Calculated properties

r²SCAN+rVV10 run on beta-lead(II) oxide (Pbcm), 300 K finished: κL = 3.9 W/m-K, monoisotopic lattice thermal conductivity = 3.9 W/m-K, polycrystalline lattice thermal conductivity (100 nm grain size) = 2.9 W/m-K, phonon thermal diffusivity Dph = 2.1 mm²/s, CV/V = 1.91 MJ/(m³ K), heat-capacity-weighted relative anharmonic linewidth (% of phonon frequency) = 3.9; vs observed: PbO (phase not stated): thermal conductivity 2.9 W/(m K) (polycrystal, 311 K)
r²SCAN+rVV10 run on amorphous HfYOxNy (Hf:Y = 53:47, O:N = 90:10) (remark: a learned potential made the glass; this method failed its lab check; its conductivities tend to be low) finished: thermal conductivity at 300 K from Allen-Feldman theory = 0.827 W/m-K, 300 K thermal diffusivity = 0.344 mm²/s
PBEsol run on NiLuAs (P6_3/mmc) finished: GH = 56.15 GPa, isotropic Young's modulus in the Voigt–Reuss–Hill (VRH) scheme = 146.4 GPa, elastic modulus C11 = 240.6 GPa, elastic modulus C12 = 121.9 GPa, elastic modulus C13 = 80.71 GPa, elastic modulus C33 = 136.2 GPa
r2SCAN run on Mg4NiIr (P4/mmm) finished: L* value = 76, color coordinate a* = 3, CIELAB b* (+ yellow, − blue) = -2, chroma (C*ab) = 4
r²SCAN shifted to the HSE06 gap run on SnNa2RbF8 (P2/m) finished: long-wavelength limit of the optical refractive index n∞ = 1.39, optical dielectric constant = 1.94, refractive index n (λ = 589 nm) = 1.40, optical birefringence (λ → ∞) = 0.117, Δn at 589 nm = 0.136, V-number = 43
PBEsol run on brookite TiO2 (Pbca) finished: lowest Γ-point phonon frequency excluding acoustic modes (imaginary reported as negative) = 121.9 cm⁻¹
r²SCAN shifted to the HSE06 gap run on TaRb3F7 (Cm) finished: calculated optical absorption onset relative to Eg = 1.08 eV, photon energy at which the direct absorption coefficient reaches 10 μm⁻¹ = 8.57 eV, direct-transition absorption coefficient α(589 nm) = 0.026 per μm, theoretical maximum power conversion efficiency of a 0.5 μm thick solar cell from direct absorption = 6.4 %
r²SCAN+U+rVV10 run on BaMnSn2F8 (P-1) finished: incompressibility = 34 GPa
r2SCAN run on Ru6Zr2B (Fm-3m) finished: real part of the dielectric function at 633 nm = 5.6, imaginary relative permittivity (2nk) at 633 nm = 22
r2SCAN run on anti-CdI2-type tantalum hemicarbide, 300 K finished: median free path of the heat carriers = 400 nm, median group speed of heat-conducting phonon modes = 1.9 km s⁻¹, median phonon scattering time for heat-carrying modes = 110 ps
r²SCAN+rVV10 with HSE06 band edges run on CuSrSb (P6_3/mmc), La_Sr, at the allowed chemical potentials that minimize its formation energy finished: defect formation energy at mid-gap = 0.78 eV
r²SCAN+U+rVV10 run on NH4CoPO4·H2O (Pnma) finished: number of 2p electrons per nitrogen atom in filled states = 4.2, mean energy of the filled nitrogen 2p states measured from the valence band edge = -8.15 eV, number of 1s electrons per hydrogen atom in filled states = 0.4, mean energy of the filled hydrogen 1s states measured from the valence band edge = -8.36 eV, number of 3d electrons per cobalt atom in filled states = 7.2, mean energy of the filled cobalt 3d states measured from the valence band edge = -2.52 eV
r2SCAN run on Ag6GaSb (P4/mmm) finished: number of 5s electrons per antimony atom in filled states = 1.8, centre of gravity of the occupied Sb 5s states with respect to the Fermi energy = -9.42 eV, number of 5p electrons per antimony atom in filled states = 3.9, centre of gravity of the occupied Sb 5p states with respect to the Fermi energy = -3.41 eV
r2SCAN run on CdAu2Ce (Fm-3m) finished: ⟨q_Bader⟩(Ce) = 1.61 e, ⟨q_Bader⟩(Au) = -0.94 e, ⟨q_Bader⟩(Cd) = 0.26 e
r2SCAN run on In2Ni9La (P4/mbm) finished: g(EF) = 0.78 per eV per atom
r²SCAN+U shifted to the HSE06 gap run on In2MnNa2O6 (C2/m) finished: photon energy at which the direct absorption coefficient reaches 1 μm⁻¹ = 3.89 eV, calculated optical absorption onset relative to Eg = 0.19 eV, photon energy at which the direct absorption coefficient reaches 10 μm⁻¹ = 4.22 eV, direct-transition absorption coefficient α(589 nm) = 0.00 per μm, theoretical maximum power conversion efficiency of a 0.5 μm thick solar cell from direct absorption = 0.2 %
r²SCAN+rVV10 run on moncheite (platinum ditelluride), isolated Sn solute atom (remark: it replaces Te; with a chemical potential of -0.48 eV for the replaced atom) finished: solution energy relative to the elemental solute = -0.61 eV
r2SCAN run on Pt3Si (Pnma) finished: incompressibility = 221 GPa
r2SCAN run on ZrNi2Pt (I-4m2) finished: interband contribution to ε2 at 0.5 eV = 38, interband contribution to ε2 at 0.75 eV = 31, interband contribution to ε2 at 1 eV = 27, interband contribution to ε2 at 1.25 eV = 26, interband contribution to ε2 at 1.5 eV = 24, interband contribution to ε2 at 2 eV = 23
r²SCAN with spin–orbit coupling run on C20H20F4N8O10 (P-1) finished: r2SCAN+SOC band gap = 3.34 eV
r2SCAN run on Ga9Ir2Ca (P6/mmm) finished: ⟨q_Bader⟩(Ca) = 1.44 e, ⟨q_Bader⟩(Ir) = -1.42 e, ⟨q_Bader⟩(Ga) = 0.16 e
r²SCAN+rVV10 run on ZnMnSrP (P4/nmm) finished: shear modulus = 17.7 GPa, modulus of elasticity in tension = 47.2 GPa, Poisson's ratio (μ) = 0.33, mass density = 4.55 g/cm3, bulk modulus = 47.3 GPa, universal anisotropy factor AU = 4.0
r2SCAN run on Bi2LaIO8 (Cmmm) finished: E_hull = 85 meV/atom, cohesive energy per atom = 4.12 eV per atom, mass density = 7.08 g/cm3, energy of formation including the spin-orbit interaction = -1.328 eV per atom
r2SCAN run on Sr3GeN3 (R-3) finished: bulk/shear modulus ratio = 1.65, longitudinal sound velocity = 5.16 km s⁻¹, transverse elastic wave velocity vt = 2.99 km s⁻¹, mean sound velocity vm = 3.32 km s⁻¹, Debye characteristic temperature = 371 K, theoretical minimum κL = 0.87 W/m-K
r²SCAN+rVV10 run on ZrGeTe4 (Cmc21) finished: V/N = 29.9 Å³ per atom; vs observed: volume 29.04 Å³/atom (150 K, diffraction)
r²SCAN with spin–orbit coupling run on Sc2O2Se (P6_3/mmc) finished: intrinsic S at T = 900 K (DOS scattering model) = 262 μV K⁻¹
r2SCAN run on Li3Sc(BO3)2 (P21/c) finished: E_f = -2.79 eV per atom
r²SCAN shifted to the HSE06 gap run on NH4Y(SO4)2·H2O (P2_1/c) finished: refractive index nb at 589 nm = 1.60, refractive index at 589 nm in a direction 53° from the a axis = 1.62, index of refraction at 589 nm for light polarized 23° from the c-axis = 1.62
r²SCAN+rVV10 run on R-3m RbSmSe2(10-14) on top of I-43m lithium orthoniobate (110) finished: work of separation W_sep = 0.61 J m⁻², shortest interatomic distance across the interface = 2.33 Å, dipole potential step across the interface = 0.11 eV
r²SCAN+rVV10 run on C6H10CdCl4N2 (P2_1/c) finished: mean N on-site force constant = 935 N/m, mean H on-site force constant = 235 N/m, mean Cd on-site force constant = 96 N/m, mean C on-site force constant = 799 N/m, mean Cl on-site force constant = 54 N/m
r2SCAN run on In3CuP2S2 (P-4m2) finished: elastic constant C11 = 123 GPa, elastic constant C12 = 33.6 GPa, elastic constant C13 = 57.1 GPa, elastic constant C33 = 90.9 GPa, elastic constant C44 = 39.6 GPa, elastic constant C66 = 18.6 GPa
Boltzmann equation in PET-MAD, on a structure that the potential relaxed and DFT didn't run on Bi2NiCoZr2CaSb (P3m1), temperature: 300 finished: relative coherence contribution to the lattice thermal conductivity at 300 K (BTE, machine-learned potential) = 2.00 %, four-phonon scattering fraction for heat-carrying phonons at 300 K (BTE, MLIP) = 5.0 %, phonon mean-free-path at a normalised accumulated thermal conductivity of 0.5 at 300 K (Peierls–Boltzmann equation, ML interatomic potential) = 39.4 nm, κph(300 K) along a from Boltzmann transport with a machine-learned force field = 5.80 W/m-K, κph,b (300 K, MLIP + BTE) = 5.80 W/m-K, MLIP-based BTE lattice thermal conductivity along c at 300 K = 2.62 W/m-K